Crystal	Symmetry	System	Method	Remark	Result	experiment
BaCaPdAu intermetallic	R3m	-	DFT-r2SCAN	-	density of states at the Fermi energy including spin-orbit interaction 0.47 per eV per atom	-
HfTi2Nb6Mo	R-3m	-	DFT-r2SCAN	-	formation energy per atom 0.05 eV/atom	-
rubidium indium chromium chloride (RbInCrCl6)	C2	-	r2SCAN+U+rVV10	-	mean Bader basin volume V_Bader of Rb 28.7 Å³; mean Bader basin volume V_Bader of In 13.7 Å³; mean Bader basin volume V_Bader of Cr 11.6 Å³; mean Bader basin volume V_Bader of Cl 32.2 Å³	-
10H-silicon carbide	P3m1	missing C atom (v(C)), site 1a at 0 0 0.48	DFT-HSE06	-	(-1/-2) double acceptor level below the conduction band 0.05 eV	-
yttrium nickel silicide (Y3Ni4Si4)	Immm	-	DFT-r2SCAN	-	formation energy per atom -0.79 eV/atom	-
PtSn2	Pnnm	-	MS-B86bl	-	volume per atom 23.0 Å³ per atom	PtSn2 (Fm-3m): volume = 22.25 Å³/atom (diffraction)
Ag2ZnSnS4(103) [I-42m] on an AgAlS2(103) [I-42d] substrate	-	-	r2SCAN+rVV10	-	work of separation 1.48 J m-2; minimum distance across the interface d_min 2.24 Å; dipole-induced potential shift at the interface -0.978 eV	-
magnesium hafnium oxide (MgHf2O5)	Cmcm	(110) surface, 2 O termination above O	DFT-r2SCAN	-	calculated band gap energy at the crystal face 4.95 eV	-
Ir(111) on SnO(001) (litharge structure)	-	-	r2SCAN+rVV10	this method failed its lab check	work of separation 2.08 J m-2; adhesion work (no more than twice the surface energy of the metal) 2.08 J m-2; equilibrium contact angle 106 degrees	-
silver aluminum gallium oxide (Ag3AlGa2O6)	C2/m	-	MS-PBEl	-	volume per atom 11.9 Å³ per atom	-
NbCaNO2	P4mm	-	rSCAN	doubtful: it includes the strain energy of another functional's geometry	formation energy per atom -2.52 eV/atom	-
gallium aluminum oxide (GaAlO3)	R32	substitutional N on the O site (N(O)), site 9e at 0.71 0 0.5	r2SCAN with HSE06 band edges	further charges may be stable	unpaired-spin count for q = +3 0.00; unpaired-spin count for q = +2 1; unpaired-spin count for q = +1 0.00; unpaired-spin count for q = 0 1; unpaired-spin count for q = -1 0.00	-
ZrSe	P-6m2	on the lattice of ZrTe	DFT-r2SCAN	-	calculated Eg 0.00 eV	-
Ti-umbite (K2TiSi3O9·H2O)	-	-	DFT-r2SCAN	-	modulus of rigidity (G) 41.9 GPa; elastic modulus 101 GPa; Poisson's ratio ν 0.21; ρ 2.70 g/cm3; bulk modulus under hydrostatic loading 56.2 GPa; AU 0.20	density = 2.701 g/cm³ (powder, calculated from X-ray cell, X-ray diffraction)
scandium indium aluminum oxide (ScIn2AlO6)	R3	at 300 K	DFT-r2SCAN	-	50% quantile of the κL-weighted phonon frequency distribution for a 100 nm grain size 89 cm^-1; 90% quantile of the κL-weighted phonon frequency distribution for a 100 nm grain size 244 cm^-1	-
thallium silver sulfide (TlAg3S2)	Pbcn	-	DFT-HSE06	-	calculated minimum vertical gap between the valence and conduction bands 1.47 eV; calculated Eg^SOC 1.31 eV; calculated minimum vertical band gap in the presence of SOC 1.37 eV	-
gallium germanide (Ga5Ge)	Cmmm	-	DFT-r2SCAN	-	hyperbolic window width ΔE 0.00 eV; chroma C* 1; perceptual lightness L* 96.1; CIELAB a* 0.00; colour coordinate b* -1; smallest eigenvalue of the plasma frequency tensor 10.78 eV	-
NiFeSe4	P21/c	-	r2SCAN shifted to the HSE06 gap	-	refractive index at 589 nm for light polarized at 44° to a 4.76; refractive index along the b axis at 589 nm 4.95; n at 589 nm along the indicatrix axis 44° from the crystallographic c axis 5.00	-
HfTiGe	P4/nmm	+2% biaxial strain in the (110) plane	rMS-RPBEl	-	electronic DOS in a window of about ±0.2 eV centered on the Fermi energy 0.781 states/eV per atom	-
Ce3PdPt2Sn3 intermetallic	P-62m	-	DFT-r2SCAN	-	volume per atom 23.3 Å³ per atom	-
YScO2Se	P21/m	-	DFT-r2SCAN	-	modulus of rigidity (G) 42.1 GPa; elastic modulus 109 GPa; Poisson's ratio ν 0.30; ρ 4.73 g/cm3; bulk modulus under hydrostatic loading 81.7 GPa; AU 2.3	-
Ba2LuCmO6	Fm-3m	-	DFT-r2SCAN	-	R(450 nm) 7 %; R(550 nm) 8 %; R(633 nm) 8 %; R(650 nm) 7 %	-
Y4PdAu2Zn intermetallic	R-3m	+2% uniaxial strain along [11-20]	PET-OMat-S (machine-learned potential)	-	volume per atom 23.0 Å³ per atom	-
calcium tin selenide (CaSnSe2)	P4/mmm	-	DFT-r2SCAN	-	modulus of rigidity (G) 30 GPa; elastic modulus 77 GPa	-
P-4m2 InGaAs2(001) [zincblende (100)] on P212121 BaGeO3(001)	-	-	r2SCAN+rVV10 with HSE06 band edges	-	valence-band edge of InGaAs2 above that of BaGeO3 3.75 eV; conduction-band edge of InGaAs2 above that of BaGeO3 -1.19 eV	-
Co2Pt2NiAl intermetallic	C2/m	+3% uniaxial strain along [001], other dimensions held	DFT-PBEsol	-	mean nearest-neighbor separation 2.561 Å; shortest bond length from Al to its first coordination sphere 2.540 Å; longest Al–X distance (X = first-shell neighbor) 2.686 Å	-
lithium magnesium zirconium telluride (Li2MgZrTe4)	P2/m	-	r2SCAN+rVV10	-	electron DOS mass mde 0.58 m₀; Nc at 300 K 1.1e+19 per cm³; CB1–CB2 separation 1.11 eV; effective mass of holes 0.40 m₀; DOS effective mass m*_DOS (holes) 1.0 m₀; effective valence band density of states (300 K) 2.6e+19 per cm³	-
half-Heusler CuMgSb	-	(100) surface, a half-occupied layer of Cu termination above MgSb	DFT-r2SCAN	-	surface energy per unit area 0.89 J m-2	-
CaAuSb	P63mc	(10-10) surface, ending in half a plane of Ca over AuSb	DFT-r2SCAN	-	Δz of surface Ca (positive away from the slab center) -0.53 Å	-
Sn3Te2Se	P-3m1	-	r2SCAN+rVV10	-	absorption cross section per particle volume (C_abs/V) for a small sphere immersed in water, 400 to 700 nm 8.2 μm²/μm³; absorption cross section per particle volume (C_abs/V) for a small sphere immersed in water, 700 to 1350 nm 1.7 μm²/μm³	-
HgAg2SiSe3Te	Cm	-	DFT-PBEsol	-	formation energy per atom -0.18 eV/atom	-
La2O4	Immm	at 300 K	DFT-r2SCAN	-	median vg of heat-carrying phonons along the direction of lowest κ 2.2 km s⁻¹; median phonon lifetime (heat-carrying modes, minimum-κ direction) 17 ps	-